Simulation summary

compound, space group, experiment, method, result
RuPt6Zn intermetallic, "P4/mmm, no. 123", -, r2SCAN, energy above the convex hull 29 meV/atom; E_coh per atom 5.41 eV atom⁻¹; electronic DOS g(E_F) 0.79 per eV per atom; Sommerfeld parameter γ from the bare DOS at E_F 14.88 mJ/(mol K²); density 18.54 g/cm³; formation energy per atom including spin-orbit coupling -0.164 eV atom⁻¹
scandium bismuth selenide (Sc2BiSe), "R3m, no. 160", -, r2SCAN, energy above the convex hull 104 meV/atom; E_coh per atom 4.46 eV atom⁻¹; electronic DOS g(E_F) 0.59 per eV per atom; Sommerfeld parameter γ from the bare DOS at E_F 5.60 mJ/(mol K²); density 6.61 g/cm³; formation energy per atom including spin-orbit coupling -1.226 eV atom⁻¹
SrZn4 intermetallic, "Cmcm, no. 63", -, r2SCAN, energy above the convex hull 17 meV/atom; E_coh per atom 1.78 eV atom⁻¹; electronic DOS g(E_F) 0.50 per eV per atom; Sommerfeld parameter γ from the bare DOS at E_F 5.90 mJ/(mol K²); density 5.79 g/cm³
scandium manganese ruthenium silicide (ScMnRuSi2), "I-4m2, no. 119", -, r2SCAN, energy above the convex hull 18 meV/atom; E_coh per atom 5.32 eV atom⁻¹; electronic DOS g(E_F) 0.31 per eV per atom; Sommerfeld parameter γ from the bare DOS at E_F 3.70 mJ/(mol K²); density 5.57 g/cm³
calcium titanium sulfide (CaTi2S4), "P-1, no. 2", -, r2SCAN, energy above the convex hull 52 meV/atom; E_coh per atom 5.15 eV atom⁻¹; electronic DOS g(E_F) 0.20 per eV per atom; Sommerfeld parameter γ from the bare DOS at E_F 3.36 mJ/(mol K²); density 3.08 g/cm³
Cu2SiSe4, I-42m, -, r2SCAN, energy above the convex hull 61 meV/atom; E_coh per atom 3.51 eV atom⁻¹; electronic DOS g(E_F) 0.81 per eV per atom; Sommerfeld parameter γ from the bare DOS at E_F 13.37 mJ/(mol K²); density 5.06 g/cm³
Au2BiSb, R-3m, -, r²SCAN+rVV10, energy above the convex hull 31 meV/atom; E_coh per atom 3.24 eV atom⁻¹; electronic DOS g(E_F) 0.43 per eV per atom; Sommerfeld parameter γ from the bare DOS at E_F 4.08 mJ/(mol K²); density 12.6 g/cm³; formation energy per atom including spin-orbit coupling 0.027 eV atom⁻¹
Ni4CuAl5 intermetallic, "P4/mmm, no. 123", -, r2SCAN, energy above the convex hull 9 meV/atom; E_coh per atom 4.64 eV atom⁻¹; electronic DOS g(E_F) 0.34 per eV per atom; Sommerfeld parameter γ from the bare DOS at E_F 8.1 mJ/(mol K²); density 6.02 g/cm³
MnAu12Al6 intermetallic, "R-3, no. 148", -, r2SCAN, energy above the convex hull 49 meV/atom; E_coh per atom 3.76 eV atom⁻¹; electronic DOS g(E_F) 0.31 per eV per atom; Sommerfeld parameter γ from the bare DOS at E_F 13.9 mJ/(mol K²); density 12.83 g/cm³; formation energy per atom including spin-orbit coupling -0.313 eV atom⁻¹
copper cobalt rhodium fluoride (CuCoRhF6), "Pc, no. 7", -, r²SCAN+U, energy above the convex hull 92 meV/atom; electronic DOS g(E_F) 0.39 per eV per atom; Sommerfeld parameter γ from the bare DOS at E_F 8.37 mJ/(mol K²); density 5.20 g/cm³
NaNi(SO4)2, "C2/m, no. 12", -, r²SCAN+U, energy above the convex hull 57 meV/atom; electronic DOS g(E_F) 0.22 per eV per atom; Sommerfeld parameter γ from the bare DOS at E_F 6.4 mJ/(mol K²); density 3.17 g/cm³
molybdenum hemicarbide (Mo2C), "P-31m, no. 162", "Mo2C (Pbcn): Sommerfeld coefficient 5.61 mJ/(mol K²) (at a low temperature, from the heat capacity, on a polycrystal); Mo2C (hexagonal close-packed L'3, P63/mmc): density 9.18 g/cm³ (293 K, experimental); Mo2C (β, hexagonal, P63/mmc): cohesive energy 7.18 eV per atom (atomization energy from thermochemical data at 298 K)", r2SCAN, energy above the convex hull 19 meV/atom; E_coh per atom 6.41 eV atom⁻¹; electronic DOS g(E_F) 0.64 per eV per atom; Sommerfeld parameter γ from the bare DOS at E_F 4.53 mJ/(mol K²); density 9.07 g/cm³